DFT results

Q: What does VASP (PBE+U) give for C in Ga32In4N36?
A: The defect level above the VBM is 0.7991 eV, the base-10 logarithm of the hole capture coefficient is -5.92 cm³/s, the peak temperature in deep level transient spectroscopy is 345 K and the EPL is 1.61 eV.

Q: What does MACE-MPA-0 (machine-learned potential) give for YAlN2 (space group P4/nmm)?
A: The lowest Γ-point phonon frequency excluding acoustic modes (imaginary reported as negative) is -320.8 cm^-1.

Q: What does HSE give for Bi4Ag3Li9 (space group P-43m)?
A: The theoretical minimum direct band gap is 0.14 eV.

Q: What does r²SCAN give for Gd6Hg2N (space group P4/mmm)?
A: The largest site-resolved magnetic moment is 7.60 μB, the net magnetization is 2.35 T, the absolute spin polarisation at the Fermi level is 34 % and the E(lowest non-FM order) − E(FM) is 0.0 meV per magnetic atom.

Q: What does GGA-PBEsol give for Ta2NbN3 (space group P-6)?
A: The elastic tensor component C44 is 195.8 GPa, the direction-averaged Drude plasma frequency is 3.252 eV, the intraband plasma frequency ωp (E ∥ ab) is 3.246 eV, the ħω_p,c is 3.262 eV, the directionally averaged resistivity–mean free path product is 33.19 10⁻¹⁶ Ω m² and the ab-plane ρ × λ is 32.04 10⁻¹⁶ Ω m².

Q: What does r²SCAN give for Cu2Ni3SrSi3 (space group Cmcm)?
A: The density is 6.08 g cm⁻³, the cohesive energy is 4.61 eV/atom and the DOS at the Fermi level is 0.39 per eV per atom.

Q: What does r2SCAN+D4 give for LiBiO2 (space group Ibam)?
A: The total magnetic moment per atom is 0.0 Bohr magnetons per atom.

Q: What does r²SCAN give for a (110) slab of Sn2AgY (space group P4/mmm)?
A: The surface energy γ is 0.9 J/m².

Task: estimate the r²SCAN result for NbScSe2 (space group P63/mmc) (NM calculation).
Answer: formation energy -1.2 eV/atom

Task: estimate the GGA-PBE result for Ba2YNbO6 (space group Fm-3m).
Answer: density 5.96 g cm⁻³, formation energy ΔEcp relative to the most competing phases -35 meV atom⁻¹ and cohesive energy 6.47 eV/atom
Experimentally, it has a density of 6.11 g/cm³.

Task: estimate the r²SCAN result for BiYTe2 (space group Cmcm).
Answer: fraction of incident solar radiation absorbed by a flat surface 49 %, localized surface plasmon resonance quality factor −ε1/ε2 at 633 nm 0.00, reflectance at 633 nm 51 % and ΔR between polarizations at 633 nm 18 points

Q: What does RPBE give for L12 Cu3Pt (compare: elements)?
A: The DFT-RPBE band gap energy Eg is 0.00 eV.
Measurements on it find a band gap of 0 eV (ordered L1_2, metallic, no gap).

Q: What does GGA-PBE give for CeMgCo4 (space group F-43m)?
A: The formation energy is -0.1 eV/atom.

Task: estimate the EAM (force field) result for Pt5CoFe2 (space group P4/mmm).
Answer: elastic tensor component C44 96.93 GPa

Q: What does r2SCAN+U give for Mn2ThO6 (space group P-31m)?
A: The volume per atom is 12 Å3/atom.

Q: What does PET-OMAD-S (machine-learned potential) give for zinc-blende gallium phosphide ((001) in-plane biaxial strain of -2.4%)?
A: The E_strain is 9.332 meV atom⁻¹ and the average of the two in-plane principal stresses (tension taken as positive) is -3.162 GPa.

Task: estimate the r2SCAN+rVV10 result for beta-K2SO4-type cesium selenate.
Answer: volume per atom 21 Å3/atom
As measured, it has a volume of 21.58 Å³/atom (diffraction).

Q: What does r2SCAN+D4 give for lithium bromide (space group P63/mmc)?
A: The formation energy is -1.7 eV/atom.
In the lab, LiBr (Fm-3m) shows a formation enthalpy of -350.2 kJ/mol, or -1.815 eV/atom (298 K).

Q: What does HSE give for MgCaK2H6 (space group Fm-3m)?
A: The theoretical VBM–CBM gap is 4.4 eV.

Q: What does r2SCAN+D3(BJ) give for Al2Nb (space group P6/mmm)?
A: The density of electronic states g(E) within roughly 0.2 eV on either side of the Fermi level is 0.584 states/eV per atom and the mean magnitude of the group velocity on the Fermi surface is 4.433 10⁵ m/s.

Task: estimate the rev-vdW-DF2 result for PbSnI4 (space group P21/m).
Answer: total magnetic moment per atom 0.0 Bohr magnetons per atom

Task: estimate the G0W0@r2SCAN result for cubic barium stannate.
Answer: theoretical G0W0 band gap to which the spectrum is shifted 2.97 eV and theoretical fundamental band gap from G₀W₀ 2.97 eV
Experimentally, it has a band gap of 2.95 eV (cubic perovskite, single crystal, optical transmission).

Task: estimate the GGA-PBEsol result for W2TaCN2 (space group P-6m2) (in the unit cell of TaNb2CN2) (remark: doubtful).
Answer: ħω_p,c 4.319 eV and c-axis resistivity scaling figure of merit (ρ0λ) 13.43 10⁻¹⁶ Ω m²

Task: estimate the LDA (VWN) result for Ru3YB2 (space group P6/mmm).
Answer: density of electronic states g(E) within roughly 0.4 eV on either side of the Fermi level 0.679 states/eV per atom

Q: What does r²SCAN give for Bi2Ba3K3Sb (space group Imm2)?
A: The total magnetic moment per atom is 0.0 Bohr magnetons per atom.

Task: estimate the r2SCAN+rVV10 result for Sn2Pb2AuRb3 (space group Pmmn).
Answer: density 5.88 g cm⁻³ and cohesive energy 2.78 eV/atom

Task: estimate the r2SCAN+D4 result for PtTeSe (space group P3m1).
Answer: formation energy -0.4 eV/atom

Q: What does GGA-PBEsol give for InGa3N (space group Pm-3m)?
A: The volume per atom is 17 Å3/atom.

Q: What does r2SCAN+rVV10 give for CeAcF6 (space group P21/m)?
A: The formation energy is -4.5 eV/atom.

Q: What does r²SCAN give for AlZnMn4Mo2 (space group R-3m)?
A: The formation energy is -0.1 eV/atom.

Task: estimate the r2SCAN+rVV10 result for Pd2Ba2I (space group P63/mmc).
Answer: density 6.10 g cm⁻³, formation energy ΔEcp relative to the most competing phases -7 meV atom⁻¹, cohesive energy 4.02 eV/atom and DOS at the Fermi level 0.34 per eV per atom

Task: estimate the r²SCAN result for VTiB4 (space group P6/mmm).
Answer: resistivity ρ at 300 K 8 μΩ cm